PH6SN3 (Pbca, Z = 8, diffraction) | measured | unit cell volume 931.1 Å³
NdCoAsO (P4/nmm, Z = 2) | measured | unit cell volume 131.9 Å³
CePd5Al2 (tetragonal ZrNi2Al5-type, I4/mmm, 16 atoms per cell, 300 K, powder X-ray diffraction) | measured | unit cell volume 259.4 Å³
H5C4BrN2O (P-1, 26 atoms per cell, 293 K, diffraction) | measured | unit cell volume 299.9 Å³
TaSe2 (4Hc, P63mc, 12 atoms per cell) | measured | unit cell volume 261 Å³
EuGa4 (I4/mmm, 10 atoms per cell) | measured | unit cell volume 206.5 Å³
GdRuGe (Pnma, Z = 4, X-ray diffraction) | measured | unit cell volume 227.2 Å³
Sr2CoSi2O7 (P-421m, Z = 2, 295 K) | measured | unit cell volume 332.7 Å³
PbSbO2Cl (Cmcm, 20 atoms per cell) | measured | unit cell volume 373.8 Å³
CaSn(BO3)2 (nordenskioldine, dolomite type, R-3, hexagonal axes, 30 atoms per cell) | measured | unit cell volume 328.2 Å³
C8H12O2S (P21, 46 atoms per cell, 150 K, diffraction) | measured | unit cell volume 420.4 Å³
YbTe (rock salt, Fm-3m, 8 atoms per cell) | measured | unit cell volume 259.1 Å³
Li3NdBi2 (P-3m1, 6 atoms per cell, single crystal, 200 K, single-crystal X-ray diffraction) | measured | unit cell volume 139.6 Å³
CdAl2S4 (defect chalcopyrite, I-4, 14 atoms per cell, 298 K) | measured | unit cell volume 319.5 Å³
DyC3O5N9H2 (Fmm2, Z = 4, 296 K, diffraction) | measured | unit cell volume 1069 Å³
CdSb2O6 (P-31m, Z = 1, powder XRD) | measured | unit cell volume 114.1 Å³
PdZr2 (C11b, I4/mmm, 6 atoms per cell) | measured | unit cell volume 119.8 Å³
HoAsO4 (I41/amd, Z = 4, diffraction) | measured | unit cell volume 312.6 Å³
IrSi3 (hexagonal, P63mc, 8 atoms per cell) | measured | unit cell volume 108.6 Å³
TiCl3 (DO5, R-3, hexagonal axes, 24 atoms per cell) | measured | unit cell volume 570.8 Å³
K2RhF6 (P-3m1, 9 atoms per cell) | measured | unit cell volume 132.7 Å³
EuNi5P3 (Cmcm, 36 atoms per cell, single crystal, single-crystal X-ray diffraction) | measured | unit cell volume 486.7 Å³
Si6H12C4N2O13 (C2/c, 148 atoms per cell, diffraction) | measured | unit cell volume 1493 Å³
AlFeO3 (Pna21, Z = 8, 298 K, diffraction) | measured | unit cell volume 394 Å³